First-principles data

Cs2BaPa2O7 (I4/mmm)
functional: r2SCAN meta-GGA
splitting of the top two valence bands: 0.10 eV

K2Sn(NH2)6 (R-3), interstitial H
functional: r2SCAN with HSE06 band edges
number of unpaired electrons in the +1 charge state: 0.00
number of unpaired electrons in the 0 charge state: 1

α-molybdenum disilicide, (001) surface plane, outermost layer Si, subsurface Mo
functional: r2SCAN meta-GGA
directionally averaged tensile surface stress: 0.0 N/m

Li2MgH4 (I4/mmm)
functional: DD-RSH-CAM
calculated VBM–CBM gap: 4.55 eV

β-nickel pyroarsenate, (010) surface plane, outermost layer Ni, subsurface 2 O
functional: r2SCAN+U
out-of-plane displacement of outer nickel atoms (positive away from the slab centre): -0.29 Å

Ag2Au (I4/mmm)
functional: r2SCAN meta-GGA
400–700 nm absorption cross section per volume of a sphere in water in the small-particle limit: 44 μm²/μm³
700–1350 nm absorption cross section per volume of a sphere in water in the small-particle limit: 0.66 μm²/μm³

NaHgOsO4 (Cmcm)
functional: r2SCAN+rVV10
calculated min. direct gap: 0.28 eV
calculated electronic band gap E_g with SOC included: 0.29 eV

RbCdPdF6 (Imma)
functional: r2SCAN shifted to the HSE06 gap
static refractive index n(0): 1.65
electronic contribution to the dielectric constant: 2.73
refractive index at 589 nm: 1.71
zero-frequency electronic birefringence Δn(0): 0.037
Δn at 589 nm: 0.109
Abbe number (ν_d): 12

ZrCo5Zn7 (Imm2)
functional: r2SCAN meta-GGA
smallest cobalt–cobalt separation d_min: 2.38 Å
first-neighbor distance r(Co–Zn): 2.45 Å
smallest zinc–zinc separation d_min: 2.55 Å
first-neighbor distance r(Zr–Zn): 2.79 Å

SrPdNpSe3 (P21/m)
functional: r2SCAN+rVV10
ΔH_f: -1.60 eV per atom

CuSi2P3 (Imm2), Cu/Si site exchange, charge: 0
functional: r2SCAN meta-GGA
swap energy ΔE_swap for two nearby atoms: 1.44 eV

magnesium silver antimonide (P-43m)
functional: r2SCAN meta-GGA
magnetization M: 0.00 μB/atom

CoZn6Pd (P4/mmm)
functional: PBEsol+DMFT
largest persistent d-electron local moment in the paramagnet: 0.305 Bohr magnetons
largest instantaneous d-shell moment m_inst: 1.311 Bohr magnetons
effective mass enhancement: 1.315

Zr3B4 (Immm)
functional: r2SCAN meta-GGA
bare plasma frequency ω_pl: 4.28 eV
Fermi-surface rms average of v_F: 4.59 ×10⁵ m/s
product of resistivity and mean free path: 13.9 ×10⁻¹⁶ Ω m²
minimum plasma energy ħω_p: 3.20 eV
highest plasma frequency ω_p in any direction: 5.46 eV
resistivity × MFP along the best axis: 8.71 ×10⁻¹⁶ Ω m²

Er2CoGa8 (P4/mmm)
functional: r2SCAN meta-GGA
bare Drude plasma energy: 5.19 eV
minimum unscreened ħω_p over polarizations: 3.37 eV
lowest bulk plasmon energy: 14.83 eV
−ε_1/ε_2 at 633 nm: 0.11
solar energy absorption of an opaque layer: 35 %
daylight transmission at 10 nm thickness: 14 %

MgSc2N (R-3m)
functional: HSE06 hybrid DFT
lowest optical phonon frequency at Γ (imaginary shown as negative): 118.8 1/cm

FeVAsO6 (P42nm)
functional: r2SCAN+U
As 4p orbital occupancy per atom: 1.1
normalized first moment of the occupied As 4p projected density of states about the VBM: -6.28 eV
O 2p orbital occupancy per atom: 5.0
normalized first moment of the occupied O 2p projected density of states about the VBM: -3.38 eV

Mg5Ag2 (C2/c)
functional: r2SCAN meta-GGA
ΔH_f: -0.11 eV per atom

ZrSnTe4 (Imm2)
functional: rev-vdW-DF2
ΔH_f: -0.55 eV per atom

beryllium sulfide (R3m)
functional: r2SCAN meta-GGA
mean atoms-in-molecules (AIM) basin volume for Be: 2.0 Å³
mean atoms-in-molecules (AIM) basin volume for S: 26.9 Å³

KCrBrCl2 (P4/mmm)
functional: r2SCAN+U+rVV10
Cl 3p orbital occupancy per atom: 5.6
occupied Cl 3p band centre relative to E_F: -4.32 eV

zirconium monosulfide (P4/nmm)
functional: r2SCAN meta-GGA
mean atomic volume: 18.0 A^3/atom
experiment: volume = 19.88 Å³/atom (diffraction)

TmPd2Si2 (I4/mmm)
functional: r2SCAN meta-GGA
resistivity–mean free path product along the worst axis: 14.4 ×10⁻¹⁶ Ω m²

Au3Cu2 (P-3m1), +3.6% uniaxial strain along [11-20]
functional: BEEF-vdW
remark: doubtful
energy relative to the unstrained structure: 0.795 meV per atom

γ-lithium iron(III) oxide (I41/amd), element: Fe
functional: PBEsol+U+V
mean Hubbard parameter U from linear-response calculations: 6.00 eV
metal–ligand Hubbard ⟨V⟩ (LR): 1.02 eV
d-orbital contribution to the valence band maximum from PBEsol+U+V: 16 %

crystalline Nb3ScC4 on amorphous HfO2 with 2 O/nm² between them
functional: r2SCAN meta-GGA
remark: a learned potential made the glass
electrode work function (WF) after interface cleavage: 4.686 eV
ideal work of separation with unrelaxed surfaces: 3.581 J m-2

rhombohedral LaAlO3(10-14) (distorted by relaxation) on top of fluorite-type NiSi2(110)
functional: r2SCAN+rVV10
remark: this method missed its lab check
out-of-plane high-frequency dielectric constant of the film: 4.44

ZrFeH (Pmma)
functional: DFT (PBEsol)
compression modulus: 160 GPa

Nb3FeRu2 (Cmmm)
functional: r2SCAN meta-GGA
largest sphere-integrated spin magnetic moment: 2.33 Bohr magnetons

Zr3Ir6Fe2Co (C2/m)
functional: vdW-DF-cx
magnetization M: 0.33 μB/atom

ScVO3 (R-3), (10-11) surface plane, 8.5 Å slab
functional: AM05
magnetization M: 0.40 μB/atom

ZrPd8Sn2 (C2/m)
functional: r2SCAN meta-GGA
real part ε_1 of the complex permittivity for 633 nm light: 2.5
optical dielectric constant (imaginary part, 633 nm): 23